When V3GaC (Cmcm) is calculated with r2SCAN, the imaginary part of the interband dielectric function at 0.5 eV is 64, the imaginary part of the interband dielectric function at 0.75 eV is 50, the imaginary part of the interband dielectric function at 1 eV is 39, the imaginary part of the interband dielectric function at 1.25 eV is 35, the imaginary part of the interband dielectric function at 1.5 eV is 29 and the imaginary part of the interband dielectric function at 2 eV is 21.

We ran r2SCAN on orthorhombic SrZn2O3 (Immm, orthorhombic) (remark: without LO-TO splitting) and found that its top zone-centre optical mode is 581 cm-1.

When monoclinic AgOCN (P21/m, monoclinic) is calculated with r²SCAN+rVV10, the atomic volume is 14.0 Å3/atom. In experiments on it, the volume is 14.89 Å³/atom (diffraction).

We ran r2SCAN on Y2ZnGa2 (C2/m) and found that its shear modulus μ is 56.0 GPa, its elastic modulus is 135 GPa, its Poisson coefficient is 0.21, its mass density is 5.95 g/cm^3, its bulk modulus is 77.2 GPa and its universal anisotropy factor A_U is 0.13.